Computed values

formula & space group & measured & functional & remark & result \\
\hline
orthorhombic Tl$_{2}$NiCl$_{3}$F & Immm, #71 & - & r2SCAN+U & - & computed least direct gap 2.62 eV; computed band gap with spin-orbit coupling 2.59 eV \\
rhombohedral CsPb$_{2}$Po(CO$_{3}$)F & R3m, #160 & - & HSEsol & - & computed least direct gap 2.40 eV; density 6.41 g/cm³ \\
monoclinic Cs$_{2}$CmCl$_{8}$ & C2/m, #12 & - & DFT-HSE06 & - & computed least direct gap 0.52 eV \\
triclinic C$_{16}$H$_{11}$Cl$_{3}$O$_{5}$ & P-1, #2 & - & DFT-HSE06 & - & computed least direct gap 2.38 eV; computed band gap with spin-orbit coupling 2.21 eV \\
tetragonal Al$_{2}$SiO$_{5}$ & I4$_{1}$/amd, #141 & Al2SiO5 (andalusite, Pnnm): density = 3.2 g/cm³; Al2SiO5 (Pnma): band gap = 9.1 eV (single crystal, XPS valence edge plus core-level electron energy loss onset) & DFT-HSE06 & - & computed least direct gap 7.63 eV; density 3.39 g/cm³; energy above competing phases 21 meV/atom \\
Cs2Rb3TlCl6 & C2/m & - & r2SCAN+rVV10 & - & computed least direct gap 4.62 eV; computed band gap with spin-orbit coupling 4.29 eV \\
monoclinic Na$_{2}$CuFeO$_{4}$ & P2/m, #10 & - & r2SCAN+U & - & computed least direct gap 0.76 eV \\
CuIn(CO3)2 & R-3 & - & DFT-HSE06 & - & computed least direct gap 2.63 eV; computed band gap with spin-orbit coupling 2.59 eV; density 4.61 g/cm³; energy above competing phases -3 meV/atom \\
monoclinic BeAlGeN$_{3}$ & P2$_{1}$, #4 & - & HSEsol & - & computed least direct gap 5.31 eV; computed band gap with spin-orbit coupling 5.30 eV; density 4.42 g/cm³; energy above competing phases 18 meV/atom \\
Bi2Zr2O7 & Fd-3m & Bi2Zr2O7 (defect fluorite, Fm-3m): band gap = 2.27 eV (powder, UV-Vis-NIR diffuse reflectance) & DFT-HSE06 & - & computed least direct gap 4.03 eV; computed band gap with spin-orbit coupling 3.45 eV \\
LiErO2 & P21/c & - & DFT-r2SCAN & 4f levels left out & computed least direct gap 4.85 eV \\
monoclinic LiPr(CO$_{3}$)$_{2}$ & C2/c, #15 & - & DFT-HSE06 & 4f levels left out & computed least direct gap 6.97 eV \\